Task: estimate the r²SCAN+rVV10 result for Np(BH₄)₄ (P4₂/nmc).
Answer: formation enthalpy -0.18 eV per atom

Q: What does r²SCAN shifted to the HSE06 gap give for Ba₂ZnSbO₆ (R3̄m)?
A: The long-wavelength refractive index is 2.62, the clamped-ion dielectric permittivity ε(∞) is 6.84, the index of refraction at 589 nm is 1.78, the long-wavelength birefringence is 0.584, the birefringence value (Δn) at λ = 589 nm is 0.458 and the photon energy at which the direct absorption coefficient reaches 1 μm⁻¹ is 1.02 eV.

Task: estimate the GFN1-xTB (tight binding) result for Ga3AlN4 (I-42m) (-1.5% uniaxial strain along [001]).
Answer: lowest zone-center optical phonon frequency (negative if imaginary) 127.1 cm^-1

Q: What does DFT-r2SCAN give for BaCu₂HfS₄ (I222)?
A: The stiffness matrix element C11 is 84.7 GPa, the stiffness matrix element C12 is 25.9 GPa, the stiffness matrix element C13 is 22.9 GPa, the stiffness matrix element C22 is 44.3 GPa, the stiffness matrix element C23 is 18.5 GPa and the stiffness matrix element C33 is 58.3 GPa.

Q: What does DFT-r2SCAN give for hafnia (HfO₂) (C2/m)?
A: The lowest zone-center optical phonon frequency (negative if imaginary) is 123.6 cm^-1, the average ε∞ is 3.732 and the zero-frequency electronic refractive index (directional average) is 1.932.
Experimentally, HfO2 (phase not stated) has an electronic permittivity of 4 (from refractive index squared) and a refractive index of 1.95 (infrared).

Task: estimate the DFT-HSE06 result for Al₂TaC₂ (C2/m) (Immm order) (remark: doubtful: it includes the strain energy of another functional's geometry).
Answer: configurational energy (C2/c ordering taken as zero) 40.71 meV atom⁻¹

Q: What does HSE06 + SOC give for In0.1875Al0.1875Ga0.625N/In0.375Al0.625N on GaN(0001)?
A: The theoretical energy gap of In₀.₁₈₇₅Al₀.₁₈₇₅Ga₀.₆₂₅N is 2.895 eV.

Q: What does r²SCAN+rVV10 give for the MoSi₂(110)–1L SnO interface (remark: the sheet didn't stay whole)?
A: The work per unit area to rigidly separate the interface is 1.523 J/m2, the vertical separation dz at the interface is 2.659 Å, the work function Φ of the contact is 4.159 eV and the vacuum-level shift ΔE_vac upon sheet adsorption is -0.400 eV.

Q: What does r²SCAN+rVV10 give for Rb₂PbCe₂S₆ (C2/m)?
A: The electron effective mass me* along the a direction is 37 m0 and the conduction-band effective mass along b is 40 m0.

Q: What does DFT-r2SCAN give for a (103) slab of LiErO₂ (I4₁/amd) (Li termination above O and O, from the bulk band edges) (remark: 4f levels left out)?
A: The valence band maximum below the vacuum level is 5.55 eV.

Q: What does HSE06+D3(BJ) give for SiP (R-3m)?
A: The theoretical electronic band gap is 0.60 eV.
Experimentally, SiP (Cmc21) has a band gap of 1.71 eV.

Q: What does r²SCAN+rVV10 give for C₁₆H₈Cl₂N₂O₂S₂ (P1̄)?
A: The shortest C–S distance is 1.75 Å.

Task: estimate the DFT-r2SCAN result for K2HfF6 (C2/c).
Answer: electron–LO-phonon coupling constant αe 12.0 and average longitudinal optical (LO) phonon energy 42 meV

Task: estimate the r²SCAN+U result for Sr₄Sn₃VO₁₂ (Fmmm).
Answer: μ_V 0.82 μB

Task: estimate the r²SCAN with HSE06 band edges result for Nb incorporated on the W sublattice (Nb_W) in monoclinic magnesium tungstate.
Answer: zero-phonon line for electron capture in charge state 0 3.70 eV, reorganisation energy λ for electron capture by a centre of charge 0 1.08 eV, ⟨ħω⟩ (e⁻ capture, initial q = 0) 56 meV, lower limit on the Huang–Rhys factor for electron capture by a center of charge 0 19.1, classical activation energy for non-radiative electron capture by a centre of charge 0 1.60 eV and PL peak position for radiative electron capture by the 0 charge state 2.62 eV

Q: What does r²SCAN+rVV10 give for K₃ZrS₃ (C2/m)?
A: The atomic volume is 30.2 Å^3/atom.

Q: What does DFT-r2SCAN give for a film of largely disordered AuCr on a-Al₂O₃ (remark: a learned potential made the glass)?
A: The vacuum WF of the gate electrode with the dielectric removed is 4.261 eV and the unrelaxed Wad is 1.996 J/m2.

Task: estimate the DFT-r2SCAN result for a (100) slab of yttrium(III) sulfide (Y₂S₃) (Pnma) (S termination above Y and S, from the bulk band edges).
Answer: valence band maximum below the vacuum level 5.73 eV

Q: What does DFT-r2SCAN give for CaInO2Cl (C2/m)?
A: The ε∞ (r2SCAN) is 3.33.

Q: What does isotropic Eliashberg theory in PBEsol give for Sc₅W₂C₇ (Cmmm)?
A: The Tc (isotropic Migdal–Eliashberg) is 0.0 K.

Q: What does DFT-r2SCAN give for Ba₂SrCdS₄ (P2/m)?
A: The formation enthalpy is -1.95 eV per atom.

Q: What does r²SCAN+rVV10 give for ordered Sn₀.₅Ge₀.₅O₂ (Cmcm)?
A: The magnetic moment is 0.00 μB/atom.

Q: What does r²SCAN's bands fitted to HSE06's (with spin-orbit coupling) give for half-Heusler TiPdSn?
A: The input bandgap (HSE06+SOC) is 0.71 eV.

Q: What does DFT-r2SCAN give for a film of La₃Ru on a-HfO₂ (remark: a learned potential made the glass; this method failed a lab check: effective work function on HfO₂)?
A: The effective work function of the metal on the dielectric is 3.253 eV.

Task: estimate the r²SCAN+rVV10 with HSE06 band edges result for interstitial Hg in MgHgSe2 (P-4m2) (in the growth that favours it most) (remark: further charges may be stable).
Answer: formation energy for EF in the middle of the band gap 0.88 eV

Task: estimate the r²SCAN + SOC result for Ag6W3O8(TeO3)4 (C2/c).
Answer: spin splitting ΔEVB 0.00 meV, linear spin-splitting coefficient for holes 0.00 eV Å, magnitude of the conduction-band spin splitting 0.00 meV and conduction band spin splitting parameter αc 0.00 eV Å

Task: estimate the DFT-HSE06 result for Lu₂SbO₂ (I4/mmm).
Answer: theoretical electronic band gap 0.00 eV

Q: What does DFT-r2SCAN give for PaPS (I4/mmm)?
A: The formation enthalpy is -1.53 eV per atom.

Task: estimate the MS1 result for ZnWN₂ (P6₃mc).
Answer: DOS within ~0.4 eV of EF 0.048 states/eV per atom

Q: What does r²SCAN+rVV10 give for SnGe₂Te₃ (P3m1)?
A: The atomic volume is 29.0 Å^3/atom.

Task: estimate the r²SCAN+U result for Ra2UPuO6 (Fm-3m).
Answer: effective mass of electrons 1.70 m0

Q: What does DFT-r2SCAN give for Zn₂Ga₄Al₅ (P1̄)?
A: The optical absorption per unit volume of a small spherical particle in water between 400 and 700 nm is 3.1 μm²/μm³ and the optical absorption per unit volume of a small spherical particle in water between 700 and 1350 nm is 0.96 μm²/μm³.